- Sr2MnFeAs2F2 (space group P42/nmc): DFT-r2SCAN density 5.22 g/cm³, cohesive energy 4.47 eV/atom, states at Fermi level 0.205 per eV per atom
- BaAl2Si2 (space group I4/mmm): DFT-PBEsol bulk modulus 50 GPa
- CaAlAsS (space group P3m1, No. 156): DFT-r2SCAN net moment 0.00 μB per atom
- KSnSb (potassium tin antimonide) (space group P63mc, No. 186): r2SCAN+rVV10 volume 35.9 Å³ per atom [expt.: volume 35.89 Å³/atom (diffraction)]
- Ca3Zn2Si4 (calcium zinc silicide) (space group P-62m, No. 189): DFT-r2SCAN density 3.20 g/cm³, energy above competing phases -22 meV/atom, cohesive energy 3.62 eV/atom, states at Fermi level 0.29 per eV per atom
- 2H-CuScO2 (space group P63/mmc): DFT-r2SCAN electronic permittivity by r2SCAN 5.50
- Ta3ReB4 (space group Pmm2): DFT-PBE net moment 0.00 μB per atom
- intermetallic WNi (space group P4/mmm, No. 123), -0.8% biaxial strain in the (001) plane: CHGNet 0.3.0 (machine-learned potential) lowest optical phonon at the zone centre (negative if imaginary) 109.4 cm⁻¹